First-principles data

## YZrSnC (P-3m1)
HSE06 results
min. optical phonon freq. at Γ (imag. as negative): 58.40 cm-1

## Ge4SPoTe2 (Fmm2), under biaxial strain of +0.8% in the (001) plane
PET-MAD-S 1.6 (machine-learned potential) results
atomic volume: 27.5 Å³ per atom

## Fe2Co3Ir4 (C2/m)
r2SCAN results
DOS at EF with SOC: 0.81 per eV per atom
cohesive energy per atom with spin-orbit coupling (SOC): 5.43 eV per atom

## C2Cl4S2 (P21/c), pressurized to 6 GPa
optB88-vdW results
remark: without LO-TO splitting
highest Γ-point phonon frequency: 829 cm-1

## ScSbTe3 (Pnma), Cr_Sc defect, at the defect's most favorable μ limit
r2SCAN+rVV10 with HSE06 band edges results
defect formation energy at the valence band maximum (q = 0): 0.15 eV
defect formation energy at the valence band maximum (q = -1): 1.14 eV

## Sc2GeO5 (C2/c), conduction electrons
HSE06 + SOC results
thermopower at 900 K for a doping level of 1e+18 cm⁻³: -613 μV K⁻¹
thermopower at 900 K for a doping level of 1e+19 cm⁻³: -416 μV K⁻¹
thermopower at 900 K for a doping level of 1e+20 cm⁻³: -226 μV K⁻¹

## InS (Pnnm)
HSE06 results
calculated band gap: 2.20 eV
measured: band gap 1.9 eV (single crystal, 300 K, optical measurements)

## α-SrGe(PO4)2
r2SCAN results
mean Sr Bader volume: 17.4 Å³
mean Ge Bader volume: 5.7 Å³
mean P Bader volume: 2.8 Å³
mean O Bader volume: 14.7 Å³

## NiV2S4 (Fd-3m)
r2SCAN results
plasma frequency: 1.50 eV
Fermi-surface rms average of vF: 1.35 ×10⁵ m/s
interconnect figure of merit ρλ: 34.8 ×10⁻¹⁶ Ω m²
transport spin polarisation: 83 %

## Zr5Sb3P (P63/mcm)
r2SCAN results
atomic volume: 21.0 Å³ per atom

## RaPb4S5 (Immm)
r2SCAN+rVV10 results
electron effective mass me* along the a direction: 0.26 m0
electron effective mass along the b axis: 0.39 m0
me*[001]: 1.3 m0

## amorphous Se54Si19Te17Ge10
r2SCAN+rVV10 results
remark: a learned potential made the glass
ρ: 3.913 g/cc
Young's modulus of elasticity: 13.017 GPa
average coordination number: 2.577
mean bond length: 2.383 Å
formation energy per atom: -0.257 eV per atom

## Cd2Mn3O8 (C2/m)
r2SCAN+U results
electron occupation of the 4d subshell per cadmium atom: 9.9
centroid of the occupied Cd 4d PDOS (E_VBM = 0): -6.59 eV
electron occupation of the 3d subshell per manganese atom: 4.8
centroid of the occupied Mn 3d PDOS (E_VBM = 0): -4.06 eV
electron occupation of the 2p subshell per oxygen atom: 5.0
centroid of the occupied O 2p PDOS (E_VBM = 0): -3.02 eV

## pyrargyrite Ag3SbS3 (R3c), holes
r2SCAN + SOC results
remark: The undoped crystal's own electrons and holes change the coefficient by 10 μV/K or more up to 10¹⁸ per cm³ at 900 K, and the second set's often at heavier doping and lower temperature too. Those values hang on the gap, and on giving electrons and holes the same relaxation time. r2SCAN usually makes a gap too narrow. HSE06 gives these bands a gap of 1.44 eV
peak relaxation-time-normalized power factor at 300 K: 3.0 ×10¹⁰ W/(m K² s)
peak relaxation-time-normalized power factor at 600 K: 8.2 ×10¹⁰ W/(m K² s)
peak relaxation-time-normalized power factor at 900 K: 15 ×10¹⁰ W/(m K² s)

## K2TaCl6 (Fm-3m)
r2SCAN+rVV10 shifted to the HSE06 gap results
long-wavelength refractive index: 2.03
electronic contribution to the dielectric constant: 4.12
optical constant n at 589 nm: 1.52
direct optical absorption onset E_onset at 1 μm⁻¹: 1.46 eV
calculated optical absorption onset relative to Eg: 0.30 eV
direct optical absorption onset E_onset at 10 μm⁻¹: 1.47 eV
measured: K2TaCl6 (phase not stated): refractive index 1.789

## ordered Mg1.5Zn0.5Pd (P4/mmm)
r2SCAN results
ρ × λ (worst axis): 12.0 ×10⁻¹⁶ Ω m²

## SrGa3Al9O19 (P63/mmc)
r2SCAN results
average net Bader charge per Sr atom: 1.64 e
average net Bader charge per Ga atom: 1.95 e
average net Bader charge per Al atom: 2.59 e
average net Bader charge per O atom: -1.62 e

## Tl6At5Br (C2/m)
r2SCAN+rVV10 results
average net Bader charge per Tl atom: 0.54 e
average net Bader charge per At atom: -0.52 e
average net Bader charge per Br atom: -0.68 e

## Pm-3m NbIr3(110) on I41/amd ScVO4(101)
r2SCAN+rVV10 with HSE06 band edges results
remark: this method failed a lab check: a barrier's change between two metals on one substrate
barrier height ΦBn: 0.302 eV
barrier height ΦBp: 3.84 eV

## wurtzite BeS (P63mc)
r2SCAN+rVV10 results
bulk modulus K: 99 GPa
measured: BeS (F-43m): bulk modulus 105 GPa

## Mg3TiZn8 (P3m1)
r2SCAN results
remark: metallic, and in good metals electrons carry most of the heat
K/μ: 1.63
vl: 5.16 km/s
shear wave velocity: 3.00 km/s
vm: 3.32 km/s
Debye temperature θD: 395 K
minimum lattice thermal conductivity: 0.99 W/mK

## CsLaCuO3 (C2/m)
r2SCAN+U results
mean Cs Bader volume: 32.1 Å³
mean La Bader volume: 18.4 Å³
mean Cu Bader volume: 12.3 Å³
mean O Bader volume: 13.9 Å³

## Sr2CuO2F2 (I4/mmm)
r2SCAN results
modulus of rigidity: 52.2 GPa
Young's modulus of elasticity: 134 GPa
Poisson coefficient: 0.28
mass density: 5.11 g/cc
B: 101 GPa
A^U: 0.45

## beta-CdP2, r2SCAN-optimized structure
r2SCAN with independent particles and HSE06's gap results
electronic contribution to the dielectric constant: 8.45
measured: CdP2 (tetragonal): electronic permittivity 7.7 (single crystal, along c, 300 K, infrared reflectivity oscillator fit)